Calculated properties

Task: estimate the r²SCAN result for GaCd₂Pd (Fmmm, No. 69).
Answer: cell volume per atom 18.0 Å3/atom

Task: estimate the GGA-PBEsol result for Nb₆Mg₃O₁₁ (P-3m1, No. 164) (+1.5% (10-10) biaxial strain).
Answer: cell volume per atom 11.9 Å3/atom
In experiments on unstrained Nb6Mg3O11 (P-3m1), the volume is 11.80 Å³/atom (diffraction).

Task: estimate the r²SCAN+rVV10 result for C₆H₉Cl₃O (P2₁/c, No. 14).
Answer: cell volume per atom 11.3 Å3/atom
Experimentally, it has a volume of 12.29 Å³/atom (178 K, diffraction).

Task: estimate the r²SCAN result for MoTa₄Zr (Amm2, No. 38) (+3% (010) biaxial strain).
Answer: cell volume per atom 18.7 Å3/atom

Q: What does r²SCAN give for FeErB₄ (Pbam, No. 55)?
A: The cell volume per atom is 9.4 Å3/atom.

Q: What does GGA-PBEsol give for RuGe2 (C2/m)?
A: The cell volume per atom is 15.3 Å3/atom.

Task: estimate the HSE result for SeO2 (Fdd2).
Answer: cell volume per atom 14.3 Å3/atom
When SeO2 (P42/mbc) is measured, the volume is 14.58 Å³/atom (139 K, diffraction).

Task: estimate the HSE result for Cd₂AgCu₃Ge₂S₄Se₄ (C2, No. 5).
Answer: cell volume per atom 22.4 Å3/atom